Simulation summary

Crystal & Symmetry & System & Method & Remark & Result & measured \\
\hline
Sr2FeReO6 & I4/m & - & DFT-r2SCAN & - & absolute value of the spin moment μS at the Fe site (SOC included) 3.73 μ_B; absolute value of the spin moment μS at the Re site (SOC included) 0.66 μ_B; total ms (with SOC) 3.05 μB per formula unit & - \\
tetragonal perovskite SrZrO3 & - & under an applied pressure of 3 GPa & rigid-ion Morse (force field) & - & mean atomic volume 13.9 A^3/atom & SrZrO3 (Pnma) at ambient pressure: volume = 13.79 Å³/atom (diffraction) \\
SrHfTeO6 & P312 & - & derived from HSE06, and from the study of self-trapping (r2SCAN, with the carrier's self-interaction removed), with any spin-orbit correction & - & calculated Eg (incl. any SOC shift) − small electron polaron level depth 2.64 eV & - \\
Sm-type Tm & - & - & DFT-r2SCAN & - & smallest thulium–thulium separation d_min 3.48 Å & - \\
Sr3Mg4 & I4/mmm & - & DFT-r2SCAN & - & resistivity–mean free path product along the worst axis 17.8 ×10⁻¹⁶ Ω m² & - \\
P1 S4 Sn1 Tl1 & Pna2_1, #33 & - & HSEsol & - & net spin moment 0.00 μB/atom & - \\
Al4 Ca2 Pt3 Zn1 & P-4m2, #115 & - & DFT-r2SCAN & - & imaginary part of the dielectric constant due to interband transitions at 0.5 eV 78; imaginary part of the dielectric constant due to interband transitions at 0.75 eV 50; imaginary part of the dielectric constant due to interband transitions at 1 eV 46; imaginary part of the dielectric constant due to interband transitions at 1.25 eV 37; imaginary part of the dielectric constant due to interband transitions at 1.5 eV 21; imaginary part of the dielectric constant due to interband transitions at 2 eV 14 & - \\
Ca1 Si1 Sr1 & Pnma, #62 & substitutional B on the Si site, optimal growth conditions for forming the defect & r2SCAN with HSE06 band edges & further charges may be stable & E_f(q = +3, EF = E_VBM) 1.71 eV; E_f(q = +1, EF = E_VBM) 1.86 eV; E_f(q = 0, EF = E_VBM) 2.06 eV; E_f(q = -1, EF = E_VBM) 2.72 eV & - \\
Al1 Fe3 Pt12 & P4/mmm, #123 & - & DFT-r2SCAN & - & Fe 3d PDOS at EF (states/eV/Fe atom) 0.33; Pt 5d PDOS at EF (states/eV/Pt atom) 0.76; Al 3p PDOS at EF (states/eV/Al atom) 0.10 & - \\
Ca2 Cu3 O10 Ra2 Tl2 & Imm2, #44 & - & DFT-r2SCAN & - & density of states at the Fermi energy including spin-orbit interaction 0.10 per eV per atom & - \\
pseudocubic CdIn2Se4 & - & at a temperature of 600 K & r2SCAN+rVV10 & - & size of cubic forces relative to harmonic forces in per cent for classical thermal motion 29; 100 × τ_4ph⁻¹/τ_total⁻¹ for heat-carrying modes 28; coherence contribution to lattice thermal conductivity in percent 6 & - \\
Ir1 Na4 O5 & P-1, #2 & - & DFT-HSE06 & - & calculated bandgap 2.23 eV & - \\
Br8 In2 Mn3 & C2/m, #12 & - & r2SCAN+U+rVV10 & - & DOS effective mass md* of the conduction band 4.1 m_0; Nc at 300 K 2.1e+20 per cm³; energy separation to the next conduction band of the same spin 0.01 eV; hole effective mass mp* 1.5 m_0; mdh* 2.3 m_0; effective valence band density of states (300 K) 8.6e+19 per cm³ & - \\
As5 Ba8 I1 & I-4, #82 & - & DFT-HSE06 & - & calculated bandgap 1.67 eV & - \\
Br6 In1 Mg1 Sc1 & P312, #149 & - & DFT-HSE06 & - & calculated bandgap 3.03 eV & - \\
N3 Sc1 W1 & R3c, #161 & - & DFT-r2SCAN & - & density ρ 7.78 g/cc; atomization energy per atom 6.38 eV per atom & - \\
Cs3Y2PuSe6 & C2/m & - & r2SCAN+rVV10 & - & Pu local moment 4.83 μ_B & - \\
TiN(100) covered by CuAl(11-2), lattice match 2 & - & - & r2SCAN+rVV10 & - & W_sep 1.48 J/m2; shortest interatomic distance across the interface 1.98 Å; contact potential difference Φ(CuAl) − Φ(TiN) 1.57 eV & - \\
In1 Ti2 V2 & I4/mmm, #139 & - & DFT-r2SCAN & - & density ρ 6.19 g/cc & - \\
MgMoN2 & P63/mmc & - & DFT-r2SCAN & - & enthalpy of formation -1.07 eV per atom & - \\
Ag1 Au1 Pd6 & P4/mmm, #123 & in the Pd6AuCu lattice & DFT-r2SCAN & doubtful & density of states N(E) averaged over approximately EF ± 0.2 eV 0.936 states/eV per atom & - \\
MoAs2 & C2/m & - & DFT-r2SCAN & - & min. Mo–1NN distance 2.578 Å; distance from Mo to its farthest first-shell neighbor 3.325 Å & - \\
Ag3 Mg3 Pt2 & R-3m, #166 & (1,1) superlattice & DFT (LDA) & - & density of states N(E) averaged over approximately EF ± 0.4 eV 0.361 states/eV per atom & - \\
C6H8FNO2 & P4_1, #76 & - & r2SCAN+rVV10 & - & calculated minimum direct band gap 5.92 eV & - \\